DFT results

formula, symmetry, system, method, mean atomic volume [Å³/atom], measured
Rh3 Sc1, Pm-3m, -, r²SCAN+SOC, 14.9, volume 14.81 Å³/atom (diffraction)
Fr1 In1 Se2, R-3m, -, PBEsol, 30.5, -
Ba1 O3 Zn2, Immm, -, r2SCAN, 13.3, -
ZrxHf1−xVSi (x = 0.75), P4/nmm, disordered solid solution, r2SCAN, 16.2, -
Be1 Se2 Zn1, Pmc21, -, HSE06, 19.9, -
Cd1 Hg1 Mg1 Se4 Zn1, Pmm2, -, PBEsol, 26.3, -
bismuth monophosphide, C2/m, -, r²SCAN+rVV10, 28.9, -
Ge1 Ru1 Ti1, P63/mmc, -, r2SCAN, 14.5, -
ordered Sc0.25Al0.75N, Pmn21, -, r2SCAN, 11.3, -
Al3 Sn1 Ti12, Pmmm, -, r2SCAN, 17.4, -
Br2 Cl4 Cs1 Ir1 Rb1, I-4m2, ε_biax = +3.6% in the (001) plane, MACE-MPA-0 (machine-learned potential), 34.4, -
CoAt2, I-42d, -, r²SCAN+rVV10, 37.8, -
F6 Hg2 S1 Si1, I-42d, spin-paired calculation, r2SCAN, 14.4, -
InGa4Sb5, R3m, at 1.5 GPa, PBEsol, 28.9, -
ordered Sn1.5Si0.5S3, R3, -, LDA, 22.2, -
Hf1 Zn1, P4/mmm, -, PET-MAD-S 1.6 (machine-learned potential), 17.6, -
B2 YAu, Pm-3m, -, r2SCAN, 23.0, volume 22.54 Å³/atom (diffraction)
Cu2 Ga1 Pd8, C2/m, -, r2SCAN, 14.2, -
Cu1 Hf1 Pb1, Pnma, -, r2SCAN, 19.4, -
Ca1 Ge2 S3 Sr1 Te1, Pm, -, MS-B86bl, 27.2, -
Ba1 Mo3 Se3, P63/m, -, r2SCAN, 22.7, -
SrAu2ZnSn, I-4m2, -, r2SCAN, 23.3, -
Co4 Ga2 O9, P-3c1, -, r2SCAN, 8.9, -
N3 Ta1 V2, R32, -, PBEsol, 9.2, -